| Compound | Space group | Case | Method | Remark | Result | observed |
|---|---|---|---|---|---|---|
| PdIn2 | Fm-3m | - | r2SCAN | - | density 8.538 g/cm³; mean distance to the nearest neighbour 2.769 Å; lattice constant a 6.394 Å; mean distance from the Pd site to its 8 nearest neighbours 2.769 Å | - |
| FeZn6 | Fm-3m | - | r2SCAN | - | density of states within about 0.2 eV of the Fermi level 0.279 states/eV per atom; spin polarisation near the Fermi level 22.53 % | - |
| Ga5IrSr | P4/mmm, no. 123 | - | r2SCAN | - | energy of formation -0.40 eV per atom | - |
| ZnZr5 | P-62m, no. 189 | +1.5% shear strain between [1-100] and [11-20] | v2-sregTM | - | density of states within about 0.2 eV of the Fermi level 0.951 states/eV per atom | - |
| CeYCu2Si2 | P-3m1 | - | r2SCAN | - | reflectance (450 nm) 34 %; reflectance (550 nm) 47 %; reflectance (633 nm) 54 %; reflectance (650 nm) 54 % | - |
| FeAsS | P21/c, no. 14 | oxygen atom occupying a sulfur lattice site (OS) | r²SCAN with HSE06 band edges | - | emission width at 300 K (electron capture at charge +1) 0.20 eV | - |
| ZrScAgSe4 | Imma, no. 74 | - | r²SCAN+rVV10 | - | elastic constant (C44) 26.1 GPa; elastic constant (C55) 26.8 GPa; elastic constant (C66) 11.3 GPa | - |
| AlGa3P4 | Amm2, no. 38 | - | DD-RSH-CAM | - | calculated smallest direct gap 2.350 eV | - |
| A15 AuZr3 | - | - | r2SCAN | - | resistivity at 300 K 51.0 μΩ cm | - |
| SrZrO3 (010) [Pnma] deposited on RuAl (100) [Pm-3m] | - | - | r²SCAN+rVV10 | it rests on a soft mode; this method missed its lab check | static permittivity of the film along the normal 34.4 | - |
| Tl2MgBr8 | C2/c | - | r²SCAN+rVV10 | - | field gradient Vzz (Tl) -15.9 ×10²¹ V/m²; field gradient's asymmetry (Tl) 0.91; field gradient Vzz (Mg) -0.31 ×10²¹ V/m²; field gradient's asymmetry (Mg) 0.24; quadrupole coupling size (Mg) 1.48 MHz; highest NQR line (Mg) 0.440 MHz | - |
| Mn6MgBa10O24F2 | P1, no. 1 | - | r²SCAN+U | - | mean electron mass 18.00 electron masses | - |
| Zn2Cd4Se3STe2 | C2, no. 5 | - | r2SCAN | - | energy of formation -0.69 eV per atom | - |
| Ta2Se3 (10-1) [P21/m] on a BeTe (110) [F-43m] substrate | - | - | r²SCAN+rVV10 with HSE06 band edges | this method failed a lab check: a barrier's change between two metals on one substrate | electron barrier 1.27 eV; hole barrier 1.11 eV | - |
| Na3Cl2Br | P-3m1, no. 164 | - | WC | doubtful: it includes the strain energy of another functional's geometry | energy of formation -1.87 eV per atom | - |
| AlLuBr6 | C2, no. 5 | - | optB88-vdW | - | mean electron mass 0.60 electron masses | - |
| TiS3 (001) [P21/m] on KI (100) [Fm-3m] | - | - | r²SCAN+rVV10 with HSE06 band edges | - | valence offset (film less substrate) 0.26 eV; conduction offset (film less substrate) -3.37 eV | - |
| InTi2Sb3 | P-4m2, no. 115 | - | r2SCAN | - | states at the Fermi level 0.26 per eV per atom | - |
| NbMnS4 | C2/m, no. 12 | - | r²SCAN+rVV10 | - | elastic constant (C11) 44.0 GPa; elastic constant (C12) 17.8 GPa; elastic constant (C13) 26.7 GPa; elastic constant (C22) 121 GPa; elastic constant (C23) 12.4 GPa; elastic constant (C33) 95.3 GPa | - |
| Ge4C | C2/m, no. 12 | - | GFN1-xTB (tight binding) | - | lowest optical phonon at the zone centre (negative if imaginary) 52.23 cm⁻¹ | - |
| MnLi2F6 | P-3m1, no. 164 | - | r²SCAN+U | - | volume 10.1 Å³ per atom | volume = 10.44 Å³/atom (diffraction) |
| KRb4I5 (100) | I4/mmm, no. 139 | 10.2 Å film | LDA | - | surface ionization energy 5.47 eV | - |
| Ag3PF8 | C222, no. 21 | - | r²SCAN and r²SCAN+rVV10 | - | largest electrons' part of the Pockels coefficient 0.17 pm/V | - |
| CdO | Fm-3m, no. 225 | - | HSE06 | - | calculated smallest direct gap 2.264 eV | smallest direct gap = 2.22 eV (polycrystal, optical, degenerate n-type, annealed at 800 C, Burstein-shifted, photocurrent spectroscopy) |
| Nb6Co | I4/mmm, no. 139 | +0.75% uniaxial strain along [001] | PBEsol | - | density of states within about 0.2 eV of the Fermi level 1.054 states/eV per atom; energy relative to the unstrained cell 0.521 meV/atom; uniaxial stress, positive in tension 1.477 GPa | - |
| Ga2In4Ba | Cmmm, no. 65 | - | r2SCAN | - | resistivity times mean free path along worst axis 18.5 ×10⁻¹⁶ Ω m² | - |
| GaHg2Ag2AsSe6 | Cm, no. 8 | - | BEEF-vdW | - | calculated band gap 0.97 eV | - |
| Ga2SrO4 | P21, no. 4 | - | r2SCAN | - | highest polar longitudinal frequency 801 cm-1 | - |
| Zn2CuPtMg2Sc2 | P-4m2, no. 115 | - | r2SCAN | - | volume 16.9 Å³ per atom | - |
| CuYS2 | P3m1, no. 156 | - | r2SCAN | - | vibrational free energy (50 K) 35 meV/atom; vibrational free energy (100 K) 31 meV/atom; vibrational free energy (200 K) 14 meV/atom; vibrational free energy (298 K) -14 meV/atom; vibrational free energy (600 K) -141 meV/atom; vibrational free energy (1000 K) -369 meV/atom | - |
| SrZn4Se5 | P213 | - | r²SCAN+rVV10 | - | net moment 0.00 μB per atom | - |
| cubic antiperovskite AgMn3N | - | - | r2SCAN | - | net moment 2.19 μB per atom | - |